Computed values

cubic Ca2RuH6 [Fm-3m]; r2SCAN meta-GGA; cell volume per atom 10.3 Å3/atom
orthorhombic VW2MoC4 [Pmm2]; DFT (PBEsol); cell volume per atom 10.0 Å3/atom
NaPtZn2 [Fm-3m]; r2SCAN meta-GGA; bulk modulus K 99 GPa
monoclinic MgNiP2 [P21/c]; r2SCAN meta-GGA; E_compound − E_competing phases 171 meV per atom
tetragonal Rb2UO4 [I4/mmm]; r2SCAN+rVV10; formation energy from the elements -2.87 eV/atom; vs measured: formation enthalpy -2.8001 eV/atom (298 K, solution-reaction calorimetry)
cubic MnVSe [F-43m]; DFT (PBE); theoretical density 7.22 g/cm^3; E_compound − E_competing phases 281 meV per atom; crystal binding energy relative to isolated atoms 4.17 eV/atom
SrCaTa2O6 [I-42m], +1.5% biaxial strain in the (110) plane; DFT (PBEsol); lattice parameter a 5.618 Å; unit-cell edge length c 8.168 Å; theoretical density 7.546 g/cm^3; avg. NN distance rNN 2.136 Å; distance from tantalum to the closest atom in its first coordination shell 2.001 Å; longest Ta–X distance (X = first-shell neighbor) 2.043 Å
MnVO3 [Cmcm]; r2SCAN meta-GGA; magnetization M 1.04 μ_B/atom
10^20.7 cm⁻³ Nb-doped WSe2 from growth at 900 °C and anion share 0.65; VASP (PBEsol) (remark: in holes, at the solubility limit); log10 of the maximum achievable doping in cm⁻³ 21.12
tetragonal AlBP2 [P-4m2], +2% uniaxial strain along [100]; PBE+D3; cell volume per atom 16.0 Å3/atom
tetragonal LiBO2 [I-42d]; r2SCAN+rVV10; theoretical density 2.91 g/cm^3; E_compound − E_competing phases -34 meV per atom; vs measured: LiBO2 (P21/c): density 2.18 g/cm³
monoclinic Na3AsF6 [C2/m]; r2SCAN meta-GGA; calculated minimum direct energy gap 5.53 eV
orthorhombic Li2Si5O11 [Aem2]; r2SCAN+rVV10; static dielectric constant ε0 4.6
CsBePO4 [Pnma]; r2SCAN+rVV10 (remark: without LO-TO splitting); highest optical phonon frequency at Γ 1211 cm-1
rock-salt BaS [Fm-3m], +0.75% biaxial strain in the (111) plane; PBE0; calculated minimum direct band gap 4.068 eV; vs measured: unstrained BaS (NaCl structure, Fm-3m): smallest direct gap 3.94 eV (2 K, at X)
trigonal AlNbCP [P3m1]; DFT (PBEsol); intrinsic resistivity at 300 K 24.5 μΩ-cm
orthorhombic FeO [Amm2]; r2SCAN+U; cell volume per atom 17.6 Å3/atom; vs measured: FeO (R-3m): volume 10.05 Å³/atom (10 K, diffraction)
rhombohedral LiZnF3 [R3c]; r2SCAN, averaged at 300 K; mean hole effective mass mh* 2.99 m₀
TaSi3C4 [P3m1]; DFT (PBEsol); minimum optical phonon frequency ω_min at the Γ point (imaginary modes negative) 83.02 cm-1
wurtzite AlN [P63mc], +2% biaxial strain in the (0001) plane; DFT-LDA; directional harmonic mean hole mass ⟨1/mh*⟩⁻¹ 0.658 m₀; elastic strain energy 11.31 meV per atom; average in-plane normal stress (+ tensile, − compressive) 8.629 GPa
B2 CoAl; DFT (PBE); cell volume per atom 11.7 Å3/atom
tetragonal HfTiNbN3 [I4mm]; PET-MAD-S 1.6 (machine-learned potential); bulk modulus K 235 GPa
monoclinic RuIr2NiSi8 [P2/m]; PET-OMat-S (machine-learned potential); cell volume per atom 15.0 Å3/atom
NaAsTe2 [C2/c]; r2SCAN meta-GGA; magnetization M 0.00 μ_B/atom